Compound; Symmetry; Case; Theory; Result; experimental value
hexagonal lead telluride; No. 194; -; r2SCAN+rVV10; atomic volume 34.5 Å³/atom; PbTe (Fm-3m): volume = 33.90 Å³/atom (diffraction)
trigonal Ga4In2O9; No. 165; -; DFT (r2SCAN); atomic volume 10.6 Å³/atom; -
cubic indium monotelluride; No. 225; external pressure of 2 GPa; PW91; "near-Fermi-level density of states (DOS, window half-width ≈ 0.2 eV) 0.467 states/eV per atom; average Fermi velocity 9.898 10⁵ m/s"; -
trigonal Cl6LuNaSr; No. 163; -; DFT (PBE); atomic volume 29.4 Å³/atom; -
orthorhombic As2OSi2; No. 36; -; PET-OMAD-S (machine-learned potential); atomic volume 19.6 Å³/atom; -
NaAlTe2; Pna21; -; DFT (r2SCAN); "mean refractive index change per unit pressure 35.42 10⁻³ per GPa; maximum stress-optic coefficient 80.93 per TPa; maximum acousto-optic figure of merit M2 for longitudinal waves 23.26 10⁻¹⁵ s³/kg; highest value of the Brillouin figure n⁷p²/(ρv) 403.2 10⁻⁹ m² s/kg"; -
cubic molybdenum trifluoride; No. 221; -; r2SCAN+U; net magnetization 0.00 μ_B/atom; -
trigonal samarium oxysulfide; No. 164; temperature: 300, carriers: holes, doping: 19; DFT (r2SCAN); "ratio of POP to total scattering rate for holes in the pristine crystal at T = 300 K 76 %; valence-band deformation potential 3.6 eV"; -
cubic Al6La; No. 221; -; MACE-MPA-0 (machine-learned potential); wavenumber of the lowest-lying optical phonon at the Brillouin zone centre (negative if imaginary) -139.8 cm^-1; -
cubic La3PSe3; No. 221; -; DD-r2SCANH with spin-orbit coupling; theoretical bandgap energy 1.15 eV; -
monoclinic ordered Sb2S0.5SeTe1.5; No. 8; sheet, thickness of 2 layers; PBE+D3(BJ); cleavage energy 0.45 J m⁻²; -
SrSnSe2; P21/c; -; r2SCAN+rVV10; "density 5.16 g cm⁻³; formation energy ΔEcp relative to the most competing phases 9 meV/atom; crystal binding energy relative to isolated atoms 4.13 eV per atom"; -